Calculated properties

Zr2Ni2Si in No. 71 by PBEsol+DMFT → Sommerfeld constant 10.840 mJ/(mol K²)
Sr2RuRhFe2Si4 in C222 by PBEsol+DMFT → Sommerfeld constant 24.95 mJ/(mol K²)
molybdenum triboride (MoB3) in No. 166 by PBEsol+DMFT → Sommerfeld constant 1.180 mJ/(mol K²)
CaRu2C2 in No. 139 by PBEsol+DMFT → Sommerfeld constant 4.035 mJ/(mol K²)
VCo4Al5 in No. 123, (101) slab, 5.5 Å film by PBEsol+DMFT → Sommerfeld constant 65.16 mJ/(mol K²)
triiron boride (Fe3B) in No. 121, -1.2% biaxial strain in the (100) plane by PBEsol+DMFT → Sommerfeld constant 41.08 mJ/(mol K²)
CrRu in No. 221 by PBEsol+DMFT → Sommerfeld constant 21.98 mJ/(mol K²)
Hf8Co4SnSb3 in No. 8 by PBEsol+DMFT → Sommerfeld constant 28.77 mJ/(mol K²)
LaCo2As2 in No. 139 by PBEsol+DMFT → Sommerfeld constant 48.915 mJ/(mol K²)
ordered ScZr0.5Ti0.5Co2 in No. 123, +3.6% biaxial strain in the (100) plane by PBEsol+DMFT → Sommerfeld constant 18.988 mJ/(mol K²)
RuAl2 in No. 139, (101) slab, 5.9 Å film by PBEsol+DMFT → Sommerfeld constant 4.170 mJ/(mol K²)
LaFePdSb2 in P4/nmm by PBEsol+DMFT → Sommerfeld constant 15.795 mJ/(mol K²)
MgSc3Ru2 in No. 123 by PBEsol+DMFT → Sommerfeld constant 10.314 mJ/(mol K²)
La2Pd2Ge in No. 71 by PBEsol+DMFT → Sommerfeld constant 4.500 mJ/(mol K²)
NiPt7Sn8 in No. 164 by PBEsol+DMFT → Sommerfeld constant 13.31 mJ/(mol K²)
ZrPdSb in No. 62 by PBEsol+DMFT → Sommerfeld constant 3.201 mJ/(mol K²)
FeGaGe in No. 216 by PBEsol+DMFT → Sommerfeld constant 8.769 mJ/(mol K²)
La4AgPdNi6As8 in No. 121 by PBEsol+DMFT → Sommerfeld constant 23.58 mJ/(mol K²)
VAu in P4/nmm, at 8 GPa by PBEsol+DMFT → Sommerfeld constant 14.842 mJ/(mol K²)
PdCoO2 delafossite, +0.75% uniaxial strain along [1-100] by PBEsol+DMFT → Sommerfeld constant 1.308 mJ/(mol K²) [experimental value: unstrained PdCoO2 (R-3m): Sommerfeld coefficient = 1.28 mJ/(mol K²)]
NbNi8 in No. 139, (100) slab, 3.7 Å film by PBEsol+DMFT → Sommerfeld constant 104.49 mJ/(mol K²)
CoNi7 in P-6m2 by PBEsol+DMFT → Sommerfeld constant 176.24 mJ/(mol K²)
HfWMn4 in No. 216, +4.5% uniaxial strain along [111], other dimensions held by PBEsol+DMFT → Sommerfeld constant 45.684 mJ/(mol K²)
VW8 in No. 139, +5.4% shear strain between [100] and [001] by PBEsol+DMFT → Sommerfeld constant 8.874 mJ/(mol K²)
CaY2Ru in P4/mmm by PBEsol+DMFT → Sommerfeld constant 6.024 mJ/(mol K²)
Ti3Rh in Pm-3m by PBEsol+DMFT → Sommerfeld constant 25.076 mJ/(mol K²)
PtNi4 in No. 71 by PBEsol+DMFT → Sommerfeld constant 71.55 mJ/(mol K²)
MgTi2C in No. 160, (11-20) slab, 6.1 Å film by PBEsol+DMFT → Sommerfeld constant 7.832 mJ/(mol K²)
Hf4ZrVN4 in No. 8 by PBEsol+DMFT → Sommerfeld constant 15.75 mJ/(mol K²)
WRuAg2 in No. 63 by PBEsol+DMFT → Sommerfeld constant 5.968 mJ/(mol K²)
Ti3Cu4Al2 in P-3m1 by PBEsol+DMFT → Sommerfeld constant 34.416 mJ/(mol K²)
Ru2CuO6 in No. 136, (100) slab, 4.5 Å film by PBEsol+DMFT → Sommerfeld constant 46.953 mJ/(mol K²)